Laboratory data

composition & method & conventional cell volume [Å³] \\
\hline
LiIn (NaTl type, Fd-3m, Z = 8, powder, 200 K, X-ray Guinier diffraction) & experiment & 312 \\
CaSO4 (Cmcm, 24 atoms per cell, diffraction) & experiment & 306 \\
BaPt2 (MgCu2 type, Fd-3m, 24 atoms per cell) & experiment & 494 \\
SmInAu2 (Heusler type, Fm-3m, 16 atoms per cell, 298 K, cubic cell doubled relative to CsCl cell) & experiment & 339 \\